Computed values

## Ca₂ZnRhO₅ (Cmc2₁)
DFT-r2SCAN results
energy above hull: 47 meV/atom
cohesive energy: 4.91 eV/atom
states at Fermi level: 0.16 per eV per atom
unenhanced Sommerfeld coefficient: 3.42 mJ/(mol K²)
density: 5.27 g/cm³

## Ca₂V₂O₇ (Ima2)
a learned potential, harmonic, on a structure that the potential relaxed and DFT didn't results
ratio of the lowest phonon gap's upper edge to its lower (1 if there is no gap) by a learned potential: 1.06
zero-point energy by a learned potential: 70.6 meV per atom
vibrational entropy at 298 K by a learned potential: 205 J/(mol K)
lab value: Ca2V2O7 (P-1): standard entropy 220.5 J/(mol K) (298 K)

## MgNbRuIr (F4̄3m)
DFT-r2SCAN results
energy above hull: 0.0 meV/atom
cohesive energy: 5.93 eV/atom
states at Fermi level: 0.03 per eV per atom
unenhanced Sommerfeld coefficient: 0.24 mJ/(mol K²)
density: 11.2 g/cm³
formation energy with spin-orbit coupling: -0.534 eV/atom

## LaCoAl5 (P4/mmm), at 6 GPa
PBEsol+DMFT results
electronic heat capacity coefficient γ: 4.571 mJ/(mol K²)

## Y₂Hf₄Al₃N₃ (C2/c)
DFT-r2SCAN results
energy above hull: 24 meV/atom
cohesive energy: 6.12 eV/atom
states at Fermi level: 0.38 per eV per atom
unenhanced Sommerfeld coefficient: 10.6 mJ/(mol K²)
density: 8.40 g/cm³
formation energy with spin-orbit coupling: -1.219 eV/atom

## LaMn₂Si₂ (Imma)
DFT-r2SCAN results
energy above hull: 122 meV/atom
cohesive energy: 4.45 eV/atom
states at Fermi level: 0.37 per eV per atom
unenhanced Sommerfeld coefficient: 4.40 mJ/(mol K²)
density: 5.39 g/cm³

## BaPd2As2 (P21/m)
DFT-r2SCAN results
energy above hull: 16 meV/atom
cohesive energy: 4.03 eV/atom
states at Fermi level: 0.54 per eV per atom
unenhanced Sommerfeld coefficient: 6.40 mJ/(mol K²)
density: 7.84 g/cm³
lab value: BaPd2As2 (P4/mmm): Sommerfeld coefficient 4.79 mJ/(mol K²) (from 0.45 to 5 K, from the heat capacity, on a single crystal)

## CoIn₂Ni₂ (I4mm)
PBEsol+DMFT results
electronic heat capacity coefficient γ: 23.745 mJ/(mol K²)

## SrNbO₃ (I4/mcm)
PBEsol+DMFT results
electronic heat capacity coefficient γ: 4.445 mJ/(mol K²)

## Y₂Ni₅Zn₅ (Pmmm)
DFT-r2SCAN results
energy above hull: 1 meV/atom
cohesive energy: 3.63 eV/atom
states at Fermi level: 0.51 per eV per atom
unenhanced Sommerfeld coefficient: 14.5 mJ/(mol K²)
density: 7.51 g/cm³

## V2Fe (Fddd)
PBEsol+DMFT results
electronic heat capacity coefficient γ: 6.948 mJ/(mol K²)

## NbPdBi (I4/mmm)
DFT-r2SCAN results
energy above hull: 33 meV/atom
cohesive energy: 4.48 eV/atom
states at Fermi level: 0.78 per eV per atom
unenhanced Sommerfeld coefficient: 5.49 mJ/(mol K²)
density: 11.11 g/cm³
formation energy with spin-orbit coupling: -0.159 eV/atom

## CaAu₂GaSn (P4/nmm)
DFT-r2SCAN results
energy above hull: 24 meV/atom
cohesive energy: 3.56 eV/atom
states at Fermi level: 0.40 per eV per atom
unenhanced Sommerfeld coefficient: 4.75 mJ/(mol K²)
density: 9.31 g/cm³
formation energy with spin-orbit coupling: -0.563 eV/atom

## monoclinic Cu₂SiS₃
DFT-r2SCAN results
isochoric heat capacity (50 K): 34.2 J/(mol K)
isochoric heat capacity (100 K): 72.0 J/(mol K)
isochoric heat capacity (200 K): 114.0 J/(mol K)
isochoric heat capacity (298 K): 130.8 J/(mol K)
isochoric heat capacity (600 K): 144.6 J/(mol K)
isochoric heat capacity (1000 K): 147.6 J/(mol K)

## AcPtAl₂Ge (I4mm)
DFT-r2SCAN results
energy above hull: 0.0 meV/atom
cohesive energy: 5.04 eV/atom
states at Fermi level: 0.26 per eV per atom
unenhanced Sommerfeld coefficient: 3.05 mJ/(mol K²)
density: 8.68 g/cm³
formation energy with spin-orbit coupling: -0.983 eV/atom

## Sr3BiP (Pnma)
r2SCAN+rVV10 results
vibrational entropy (50 K): 44.5 J/(mol K)
vibrational entropy (100 K): 100.0 J/(mol K)
vibrational entropy (200 K): 174.5 J/(mol K)
vibrational entropy (298 K): 221.5 J/(mol K)
vibrational entropy (600 K): 307.0 J/(mol K)
vibrational entropy (1000 K): 370.5 J/(mol K)

## CaY2ScSe4 (P2/m)
DFT-r2SCAN results
energy above hull: 41 meV/atom
cohesive energy: 5.06 eV/atom
states at Fermi level: 0.49 per eV per atom
unenhanced Sommerfeld coefficient: 9.12 mJ/(mol K²)
density: 5.14 g/cm³

## Ti₄CrMoCo₂ (Pmma), 2/2 superlattice
PBEsol+DMFT results
electronic heat capacity coefficient γ: 26.720 mJ/(mol K²)

## Sr₂NdSbO₆ (P2₁/c)
DFT-r2SCAN results
isochoric heat capacity (50 K): 43 J/(mol K)
isochoric heat capacity (100 K): 101 J/(mol K)
isochoric heat capacity (200 K): 170 J/(mol K)
isochoric heat capacity (298 K): 204 J/(mol K)
isochoric heat capacity (600 K): 236 J/(mol K)
isochoric heat capacity (1000 K): 244 J/(mol K)

## Ti2Ni4GaAl (P-3m1)
DFT-r2SCAN results
energy above hull: 53 meV/atom
cohesive energy: 4.84 eV/atom
states at Fermi level: 0.66 per eV per atom
unenhanced Sommerfeld coefficient: 12.48 mJ/(mol K²)
density: 6.80 g/cm³

## rock-salt TaC (Fm-3m)
Eliashberg theory (on r2SCAN's linear response, with PBEsol's spin-orbit correction) results
Sommerfeld coefficient γ in r2SCAN, with any correction for spin-orbit coupling: 2.80 mJ/(mol K²)
superconducting temperature by anisotropic Eliashberg theory in r2SCAN, with any correction for spin-orbit coupling: 12.1 K
electron-phonon coupling λ: 0.98
superconducting temperature by isotropic Eliashberg theory in r2SCAN, with any correction for spin-orbit coupling: 11.9 K
spread of the superconducting gap over the Fermi surface in r2SCAN, with any correction for spin-orbit coupling: 25 %
London penetration depth without defects in r2SCAN, with any correction for spin-orbit coupling: 33 nm
lab value: Sommerfeld coefficient 3.1 mJ/(mol K²) (from the normal state's heat capacity, on a pressed powder), electron–phonon coupling constant 0.62

## Ca₂Rh₅SiB₂ (P4/mbm)
DFT-r2SCAN results
energy above hull: 50 meV/atom
cohesive energy: 5.55 eV/atom
states at Fermi level: 0.22 per eV per atom
unenhanced Sommerfeld coefficient: 5.2 mJ/(mol K²)
density: 7.97 g/cm³

## Y6CrBi2 (P-62m)
r2SCAN+rVV10 results
energy above hull: 0.0 meV/atom
cohesive energy: 4.41 eV/atom
states at Fermi level: 0.51 per eV per atom
unenhanced Sommerfeld coefficient: 10.80 mJ/(mol K²)
density: 6.39 g/cm³
formation energy with spin-orbit coupling: -0.518 eV/atom

## NiAl4Ga (P4/mmm), on the lattice of NiAl4Si
PBEsol+DMFT results
electronic heat capacity coefficient γ: 3.708 mJ/(mol K²)